Calculated properties

According to DFT (r2SCAN), K₃Ag₃ZnF₈ (#166) has a calculated lowest direct bandgap of 2.47 eV.
At the hybrid DFT (HSE06) level, wurtzite BP shows a calculated lowest direct bandgap of 3.62 eV. Measurements on BP (F-43m) find a smallest direct gap of 4.25 eV (film, photo- and electroreflectance).
At the hybrid DFT (HSE06) level, Na4Mg(SCN)6 (P-31c) shows a calculated lowest direct bandgap of 5.46 eV.
According to hybrid DFT (HSE06), Np₂H₄S (#166) has a calculated lowest direct bandgap of 1.96 eV.
At the hybrid DFT (HSE06) level, Bi₂O₂S (#58) shows a calculated lowest direct bandgap of 1.94 eV.
At the hybrid DFT (HSE06) level, RbHgGaF6 (P312) shows a calculated lowest direct bandgap of 5.19 eV, a calculated energy gap including spin-orbit interaction of 5.02 eV and a calculated direct gap E_g,dir with spin-orbit coupling included of 5.03 eV.
According to hybrid DFT (HSE06), BaSr2PbF8 (I4/mmm) has a calculated lowest direct bandgap of 6.97 eV, a calculated energy gap including spin-orbit interaction of 6.20 eV and a calculated direct gap E_g,dir with spin-orbit coupling included of 6.32 eV.
According to DFT (r2SCAN), cubic SiB₆ has a calculated lowest direct bandgap of 0.81 eV. Experiment gives SiB6 (Pnnm) a band gap of 0.5 eV (approximate).